First-principles data

formula	space group	system	functional	result	measured
Li<sub>3</sub>MnPS	I2<sub>1</sub>2<sub>1</sub>2<sub>1</sub>	-	r2SCAN	largest altermagnetic splitting 0.53 eV; mean altermagnetic splitting 0.153 eV; lead of the best altermagnetic order over the best other 20.5 meV per magnetic atom	-
Ba6PbBi2	I4/mmm	-	r2SCAN	largest atomic moment 0.09 μB; magnetisation 0.04 T; size of the spin polarisation at Fermi level 27 %; lead of parallel spins over the best other order 18.9 meV per magnetic atom	-
β-InSe	P6<sub>3</sub>/mmc	free-standing 2D crystal, 2-layer-thick film	PBE+D3(BJ)	cleavage energy 0.3 J/m²	-
ScGaAl2N4	P-42m	+1.2% biaxial strain in the (001) plane	PW91	volume 12 Å³ per atom	-
ordered In<sub>0.5</sub>Al<sub>0.5</sub>N	R3m	(0001) plane strained biaxially by +3%	revPBE+D3(BJ)	mean electron effective mass 0.13 electron masses	-
BiTeI	P3m1	-	HSE06 with spin-orbit coupling	Rashba coefficient of the valence edge in HSE06 3.08 eV Å; overall share of the conduction edge's spins on one axis in HSE06 50 %; excess of the least direct gap over the band gap with spin-orbit coupling in HSE06 0.01 eV; overall share of the valence edge's spins on one axis in HSE06 50 %; valley splitting of the valence edge in HSE06 0.000 meV	-
Ta<sub>2</sub>MoSe<sub>6</sub>	Cm	-	r2SCAN+rVV10	formation energy -0.9 eV per atom	-
ordered K<sub>1.5</sub>Na<sub>0.5</sub>AuP	Pm	-	HSE06	theoretical least direct gap 1.42 eV	-
Ca2MnN3	Immm	-	r2SCAN+rVV10	net magnetic moment 0.2 μB per atom	-
SbSI	Pnma	-	r2SCAN	volume 32 Å³ per atom	volume = 29.49 Å³/atom (diffraction)
Ge<sub>5</sub>C<sub>3</sub>	Cm	(001) plane strained biaxially by +3%	GFN1-xTB (tight binding)	theoretical band gap 0.0 eV	-
Cr<sub>2</sub>O<sub>5</sub>·H<sub>2</sub>O	P1	-	r2SCAN	net magnetic moment 0.0 μB per atom	-
AgNbS<sub>2</sub>	P6<sub>3</sub>/mmc	-	r2SCAN+rVV10	density 5.83 g/cm³; cohesive energy 4.97 eV/atom; states at Fermi level 0.097 per eV per atom	-
Cs<sub>2</sub>KYCl<sub>6</sub>	Fm-3m	-	r2SCAN+rVV10	formation energy -2.5 eV per atom	-
Li<sub>4</sub>SrAs<sub>2</sub>	R-3m	start: HSE06	derived from G0W0@HSE06	widening of HSE06's gap by G0W0 0.61 eV	-
CrMoF<sub>6</sub>	R-3	-	r2SCAN+U	formation energy -2.9 eV per atom	-